Computed values

Within DFT (PBEsol), Pt3Al (Pm-3m) (-1.6% biaxial strain in the (110) plane) is found to have a frequency of the lowest Γ-point optical mode (negative values denote imaginary frequencies) of 96.79 cm-1.

GaTa(PO4)2(SO4) (Cc, No. 9) was studied in DFT (r2SCAN), where its 4s orbital population per Ga atom (occupied states) equals 0.5, its Ga 4s-band center vs. VBM (occupied states) equals -8.33 eV, its 4p orbital population per Ga atom (occupied states) equals 0.8, its Ga 4p-band center vs. VBM (occupied states) equals -5.98 eV, its 5d orbital population per Ta atom (occupied states) equals 2.4 and its Ta 5d-band center vs. VBM (occupied states) equals -5.02 eV.

Rh2Al9 (P21/c, No. 14) was studied in DFT (r2SCAN), where its volume-specific absorption cross-section σ_abs/V of a small sphere in H₂O (400–700 nm) equals 9.1 μm²/μm³ and its volume-specific absorption cross-section σ_abs/V of a small sphere in H₂O (700–1350 nm) equals 3.6 μm²/μm³.

Within DFT (r2SCAN), Mg2WCo5B2 (P4/mbm) is found to have an electric field gradient V_zz at Mg of 0.44 ×10²¹ V/m², an asymmetry parameter η of the Mg EFG tensor of 0.56, a magnitude of e²qQ/h at the Mg site of 2.14 MHz, a highest nuclear quadrupole resonance frequency of magnesium of 0.608 MHz, an electric field gradient V_zz at W of -16.3 ×10²¹ V/m² and an asymmetry parameter η of the W EFG tensor of 0.00.

Within DFT (r2SCAN), Ba6Y2W3O18 (R-3m, No. 166) is found to have an avg. Bader vol. (Ba) of 22.6 Å3, an avg. Bader vol. (Y) of 11.9 Å3, an avg. Bader vol. (W) of 8.6 Å3 and an avg. Bader vol. (O) of 13.6 Å3.

Within DFT (r2SCAN), inverse Heusler Fe2CoSi (F-43m) is found to have a crystal density of 7.651 g/cc, an average nearest-neighbor distance ⟨d_NN⟩ of 2.410 angstrom, a lattice parameter along the a axis of 5.567 angstrom and a mean Si–neighbor distance (8 nearest neighbors) of 2.410 angstrom. Measurements on it find a = 5.64 Å (polycrystal, 295 K, powder X-ray diffraction).

Ca3V2O3S4 (P63, No. 173) was studied in DFT (r2SCAN), where its elastic stiffness C11 equals 80.7 GPa, its elastic stiffness C12 equals 58.6 GPa, its elastic stiffness C13 equals 42.4 GPa, its elastic stiffness C33 equals 95.3 GPa and its elastic stiffness C44 equals 20.5 GPa.

BiNiNbO5 (P-1, No. 2) was studied in r2SCAN+U, where its magnetization M equals 0.0 μ_B/atom.

Within PET-OMAD-S (machine-learned potential), SrBePH (P3m1) (remark: without LO-TO splitting) is found to have a highest-frequency Γ mode without LO–TO splitting of 1393 cm-1.

Within r2SCAN+rVV10, KErS2 (R-3m) is found to have a mean force-constant self-term for K of 43 N/m, a mean force-constant self-term for Er of 142 N/m and a mean force-constant self-term for S of 104 N/m.

ScRh4 (I4/m, No. 87) was studied in DFT (r2SCAN), where its ε_2^inter(3 eV) equals 17 and its ε_2^inter(5 eV) equals 8.5.

Within r2SCAN+U, BaMnF4 (Cmc21) is found to have an elastic stiffness C44 of 21.4 GPa, an elastic stiffness C55 of 36.5 GPa and an elastic stiffness C66 of 23.2 GPa.

Within hybrid DFT (HSE06), a (100)-oriented surface of Cd2SnGeAs4 (I-42m, No. 121) (14.7 Å thick film) is found to have a calculated E_g^dir of 0.410 eV.

Within r2SCAN+U, CaV(BO3)2 (P-1) is found to have an electron band mass of 4.30 m0.

Within r2SCAN+rVV10, K3Ac2PuSe6 (C2/m, No. 12) is found to have an effective electron mass in the b direction of 12 m0 and an electron effective mass at 4° from the a axis of 41 m0.

Within mBJ, LiGaO2 (I41/amd) is found to have a calculated E_g^dir of 5.833 eV. Measurements on LiGaO2 (Pna21) find a band gap of 5.6 eV (powder, optical band gap).